{"formula": "Ni8GaGe2 (nickel gallium germanide)", "sg": "C2/m, no. 12", "xc": "r²SCAN", "volume-normalised absorption cross-section of a small spherical particle in water over 400–700 nm [μm²/μm³]": 22, "volume-normalised absorption cross-section of a small spherical particle in water over 700–1350 nm [μm²/μm³]": 5.0}
{"formula": "Th3B2C3", "sg": "P2/m", "xc": "r²SCAN", "volume-normalised absorption cross-section of a small spherical particle in water over 400–700 nm [μm²/μm³]": 18, "volume-normalised absorption cross-section of a small spherical particle in water over 700–1350 nm [μm²/μm³]": 8.3}
{"formula": "Al5N2As3", "sg": "I-4m2, no. 119", "case": "keeping the Ga5N2As3 lattice", "xc": "PBEsol0", "computed lowest direct bandgap [eV]": 2.482}
{"formula": "Fr3YbF6 (francium ytterbium fluoride)", "sg": "R-3m, no. 166", "xc": "r2SCAN shifted to the HSE06 gap", "lowest photon energy with direct absorption coefficient α_dir ≥ 1 μm⁻¹ [eV]": 8.82, "computed absorption onset relative to the band gap [eV]": 2.21, "lowest photon energy with direct absorption coefficient α_dir ≥ 10 μm⁻¹ [eV]": 12.50, "589 nm absorption coefficient due to k-conserving transitions [per μm]": 0.00, "ideal solar cell efficiency for a 0.5 μm thick absorber with direct absorption only [%]": 0.0}
{"formula": "P-62m TaN(10-10) grown on P4_12_12 TeO2(110)", "xc": "r2SCAN+rVV10", "shortest distance across the interface [Å]": 1.89, "dipole-induced potential shift at the interface [eV]": 0.72}
{"formula": "tricalcium tungstate (Ca3WO6)", "sg": "C2/m, no. 12", "case": "-1.5% axial strain in the [100] direction", "xc": "HSE06+BSE", "binding energy E_b of the lowest-energy direct exciton [eV]": 1.148, "energy of the first bright exciton [eV]": 4.003, "real part of the complex refractive index at 589 nm with excitonic effects": 2.178}
{"formula": "TiMo2AlC2 (titanium molybdenum aluminum carbide)", "sg": "P6_3/mmc, no. 194", "xc": "r²SCAN", "remark": "without LO-TO splitting", "highest optical phonon frequency at Γ [cm⁻¹]": 725, "experiment": "highest zone-centre phonon = 704.2 cm⁻¹ (powder, Raman)"}
{"formula": "SrAlSiH", "sg": "P3m1", "xc": "r²SCAN", "remark": "signs depend on the cell's orientation", "ionic part of the EO coefficient r33 [pm/V]": 1.32, "ionic part of the EO coefficient r51 [pm/V]": 0.92, "ionic part of the EO coefficient r22 [pm/V]": 0.59, "ionic part of the EO coefficient r13 [pm/V]": 1.13}
{"formula": "NiNTe", "sg": "P2_1/c, no. 14", "xc": "r2SCAN+rVV10", "L*": 65, "CIELAB a* (+ red, − green)": 3, "b* (CIELAB color)": -4, "CIELAB chroma C*": 5}
{"formula": "Zr-Ti-Mn compound ZrTiMn", "sg": "Imma, no. 74", "xc": "r²SCAN", "magnitude of C_Q(Ti) [MHz]": 3.67, "highest Ti NQR frequency [MHz]": 0.768, "Mn-site V_zz [×10²¹ V/m²]": -0.53, "Mn quadrupolar asymmetry parameter η_Q": 0.23, "magnitude of C_Q(Mn) [MHz]": 4.26, "highest Mn NQR frequency [MHz]": 1.27}
{"formula": "WO2F", "sg": "C2/c, no. 15", "xc": "r2SCAN+U", "mean Bader charge on tungsten atoms [e]": 2.99, "mean Bader charge on oxygen atoms [e]": -1.13, "mean Bader charge on fluorine atoms [e]": -0.73}
{"formula": "nickel trialuminide (NiAl3)", "sg": "Pnma, no. 62", "case": "at T = 300 K", "xc": "r²SCAN", "remark": "metallic, and in good metals electrons carry most of the heat; the lattice part leaves out scattering by electrons, so may be too high", "κ_e (Wiedemann–Franz, 300 K) [W/(m·K)]": 53, "phonon thermal conductivity (κ_ph) [W/(m·K)]": 5.8, "k_L (no isotope scattering) [W/(m·K)]": 5.8, "phonon thermal conductivity for a grain size of 100 nm [W/(m·K)]": 4.1, "thermal diffusivity α (lattice only) [mm²/s]": 2.3, "constant-volume heat capacity [MJ/(m³ K)]": 2.55, "heat-capacity-weighted relative anharmonic linewidth (% of phonon frequency)": 1.5}
{"formula": "MnScInTe3 (manganese scandium indium telluride)", "sg": "Pnma, no. 62", "xc": "r2SCAN+rVV10", "In 5p orbital occupancy per atom": 1.1, "Te 5s orbital occupancy per atom": 1.8, "occupied Te 5s band center relative to the valence band maximum [eV]": -11.11, "Te 5p orbital occupancy per atom": 4.6, "occupied Te 5p band center relative to the valence band maximum [eV]": -2.63}
{"formula": "Sr2AgZn3Ge4 (strontium silver zinc germanide)", "sg": "P-4m2, no. 115", "xc": "r²SCAN", "volume-normalised absorption cross-section of a small spherical particle in water over 400–700 nm [μm²/μm³]": 15, "volume-normalised absorption cross-section of a small spherical particle in water over 700–1350 nm [μm²/μm³]": 6.3}
{"formula": "Bi4GeTe6S", "sg": "P-3m1, no. 164", "xc": "r2SCAN+rVV10", "F_vib(50 K) [meV per atom]": 15, "F_vib(100 K) [meV per atom]": 6, "F_vib(200 K) [meV per atom]": -26, "F_vib(298 K) [meV per atom]": -71, "F_vib(600 K) [meV per atom]": -252, "F_vib(1000 K) [meV per atom]": -552}
{"formula": "Fe-Mn-Al compound Fe2MnAl", "sg": "P4/mmm, no. 123", "xc": "r²SCAN", "spectral width of the hyperbolic regime [eV]": 0.00, "absorptive part ε_2 of the interband dielectric function averaged from 800 to 2500 nm": 43}